Computed values

Task: estimate the PBEsol+DMFT result for AlB2-type NbB2 (P6/mmm).
Answer: electronic specific-heat coefficient γ 2.559 mJ/(mol K²)
As measured, it has a Sommerfeld coefficient of 2.22 mJ/(mol K²) (roughly, below 10 K, by relaxation calorimetry, on a polycrystal).

Q: What does PBEsol+DMFT give for Ti3Al (I4/mmm, #139)?
A: The electronic specific-heat coefficient γ is 12.432 mJ/(mol K²).

Task: estimate the PBEsol+DMFT result for ZrTiSi (I4/mmm).
Answer: electronic specific-heat coefficient γ 8.259 mJ/(mol K²)

Q: What does PBEsol+DMFT give for ZrCrIr6 (P4/mmm, #123)?
A: The electronic specific-heat coefficient γ is 20.472 mJ/(mol K²).

Task: estimate the PBEsol+DMFT result for Nb4Ni4SiGe3 (I4mm) (-0.75% uniaxial strain along [110]).
Answer: electronic specific-heat coefficient γ 30.79 mJ/(mol K²)

Task: estimate the PBEsol+DMFT result for a (010) slab of MnFe6Al5 (approx. thickness: 12 Å, orientation: {110} (parent cubic basis), substitution: Mg for outermost Al).
Answer: electronic specific-heat coefficient γ 155.3 mJ/(mol K²)

Q: What does PBEsol+DMFT give for Co2Cu4Al (R3m)?
A: The electronic specific-heat coefficient γ is 37.688 mJ/(mol K²).

Q: What does PBEsol+DMFT give for orthorhombic perovskite SrRuO3?
A: The electronic specific-heat coefficient γ is 32.675 mJ/(mol K²).
Measurements on it find a Sommerfeld coefficient of 30 mJ/(mol K²) (from 1 to 7 K, by relaxation calorimetry, on a polycrystal).

Q: What does PBEsol+DMFT give for MoCr4Al (F-43m, #216) (-0.75% [110] uniaxial strain)?
A: The electronic specific-heat coefficient γ is 10.788 mJ/(mol K²).

Q: What does PBEsol+DMFT give for Pt2Co5NiGe4 (Fmm2)?
A: The electronic specific-heat coefficient γ is 69.76 mJ/(mol K²).

Q: What does PBEsol+DMFT give for Ti2IrSi2 (Immm, #71)?
A: The electronic specific-heat coefficient γ is 11.805 mJ/(mol K²).

Task: estimate the PBEsol+DMFT result for Ca3NiAl3Si2 (P-62m, #189).
Answer: electronic specific-heat coefficient γ 9.315 mJ/(mol K²)

Q: What does PBEsol+DMFT give for CrFe2Co (I-4m2, #119)?
A: The electronic specific-heat coefficient γ is 22.740 mJ/(mol K²).

Task: estimate the PBEsol+DMFT result for HfMn4As2 (P4_2/mnm, #136).
Answer: electronic specific-heat coefficient γ 36.477 mJ/(mol K²)

Q: What does PBEsol+DMFT give for IrAg2Ni (I4/mmm, #139)?
A: The electronic specific-heat coefficient γ is 37.812 mJ/(mol K²).

Task: estimate the PBEsol+DMFT result for SrMg2Rh(11-20) surface (R3m, #160) (thickness t = 4.6 Å).
Answer: electronic specific-heat coefficient γ 5.700 mJ/(mol K²)